First-principles data

BaSrSb₂As₂ in No. 6 was studied in HSE06, where its calculated band gap equals 0.00 eV.
Within HSE06, BaCoNpO5 in C2/c is found to have a calculated band gap of 2.48 eV.
Within DSH, InSCl in No. 160 is found to have a calculated band gap of 4.02 eV.
Within WC, FeCoGaGe in No. 129 (superlattice with a 1 + 1 repeat) is found to have a calculated band gap of 0.00 eV.
Within HSE06, NaOsO3 in Pnma is found to have a calculated band gap of 1.69 eV. Measurements on it find a band gap of 0.1 eV (extrapolated to 0 K, by optical conductivity).
Sr₂AcTaN₄ in No. 31 was studied in HSE06, where its calculated band gap equals 2.50 eV.
Within r2SCAN+rVV10, Y₅SiBi₂ in No. 62 is found to have a calculated band gap of 0.00 eV.
Rb₃NaMo₂O₈ in No. 164 was studied in r2SCAN, where its calculated band gap equals 5.00 eV. In experiments on it, the optical gap is 4.84 eV (UV-vis-NIR diffuse reflectance edge).
Rb₂Al₂AsP in No. 10 (superlattice with a 1 + 1 repeat) was studied in MS1, where its calculated band gap equals 1.02 eV.
Within r2SCAN, Ba4Bi3O11 in Amm2 is found to have a calculated band gap of 0.00 eV.
Within r2SCAN+rVV10, NaTl2InCl6 in P21/c is found to have a calculated band gap of 3.56 eV.
Within r2SCAN, low tridymite (silicon(IV) oxide) in No. 9 is found to have a calculated band gap of 6.36 eV. Experiment gives SiO2 (amorphous, fused silica) a band gap of 9.0 eV (298 K).
Within TPSS, HfSn₄S₇Se₃ in No. 156 is found to have a calculated band gap of 0.77 eV.
Within r2SCAN, A15-type V₃Ge (+2.4% strain along the [110] axis, no transverse cell relaxation) is found to have a calculated band gap of 0.00 eV. When unstrained V3Ge (A15, Pm-3n) is measured, the band gap is 0 eV (a metal, no gap).
Within HSE06, Ca8N4Se in F-43m is found to have a calculated band gap of 1.29 eV.
SnGe₇Si₄ in No. 156 was studied in HSE06, where its calculated band gap equals 0.23 eV.
Rb2AgRhCl6 in Fm-3m was studied in HSE06, where its calculated band gap equals 2.28 eV.
A (001) slab of Ca₂MgO₃ in No. 71 (14.6 Å thick film) was studied in r2SCAN, where its calculated band gap equals 2.48 eV.
Within DD-r2SCANH, Ca₂Ni₃O₈ in No. 12 is found to have a calculated band gap of 2.40 eV.
Within RS-DDH, chalcopyrite CuBS₂ is found to have a calculated band gap of 2.70 eV. When CuBS2 (I-42d) is measured, the optical gap is 3.61 eV (at an unstated temperature, by diffuse reflectance, on a powder).
Within HSE06, Ge₂Sb₂Se₅ in No. 164 is found to have a calculated band gap of 0.51 eV.
WCl6 in R-3 (+4.5% shear strain between [1-100] and [11-20]) was studied in HSE06+D3, where its calculated band gap equals 2.74 eV.
Within HSE06, SrSc(PO₄)₂ in No. 12 is found to have a calculated band gap of 0.00 eV.
Within r2SCAN, Mg₂Cu₃Al₂ in No. 166 is found to have a calculated band gap of 0.00 eV.